crystal  symmetry  case  theory  average volume per atom [Å3/atom]  experiment
MgO  F-43m  -  rigid-ion Morse (force field)  12.1  MgO (Fm-3m): volume = 9.31 Å³/atom (296 K, diffraction)
triclinic C5H6N2S5  P-1, #2  -  r²SCAN+D3(BJ)-ATM  14.1  -
tetragonal Ni5Au  P4/mmm, #123  -  PBEsol  11.6  -
monoclinic Li2CoP2O7  C2/c, #15  -  r²SCAN+U  12.5  -
tetragonal MgCr2Pd5Pt4  P4/mmm, #123  -  r2SCAN  14.9  -
MgCu2ZnO4  C2  -  PBEsol  10.9  -
tetragonal Y5GeTe4  I4/m, #87  -  r²SCAN+rVV10  28.3  -
rhombohedral In4BNP4  R3m, #160  -  PBEsol  20.4  -
monoclinic PrPmO2(O2)  Cm, #8  -  r2SCAN  14.6  -
monoclinic La2ZrTiO4N2  P21, #4  -  r2SCAN  13.2  -
Ba4Cu3Ag  Pmm2  -  r2SCAN  34.7  -
cubic MnFe3  Fm-3m, #225  -  PBEsol  10.7  -
AlSi4C4N  Cmc21  -  HSE06  10.3  -
AuGaTe2  Ibam  -  r2SCAN  30.5  -
tetragonal RuO2  P42/mnm, #136  -  PBEsol  10.3  volume = 10.46 Å³/atom (diffraction)
orthorhombic Y2Zn3Si  Pmc21, #26  -  r2SCAN  19.5  -
hexagonal WSe2  P-6m2, #187  +3% equibiaxial strain in (0001)  LDA  21.2  unstrained WSe2 (P63/mmc): volume = 20.15 Å³/atom (diffraction)
monoclinic Tl2V8O21  C2/m, #12  -  r2SCAN  13.1  -
VRh  P4/mmm  -  MACE-MPA-0 (machine-learned potential)  13.7  volume = 13.58 Å³/atom (diffraction)
Nb2VRu3  P4/mmm  -  r2SCAN  15.0  -
tetragonal La2Pt3MnSi4  P-4m2, #115  -  r2SCAN  18.4  -
trigonal TiW2O8  P-3m1, #164  -  MACE-MPA-0+D3(BJ) (machine-learned potential)  16.4  -
tetragonal K2MgSiS4  I-42m, #121  -  LDA  21.7  -
tetragonal GeCO4  I-4, #82  -  vdW-DF-cx  10.8  -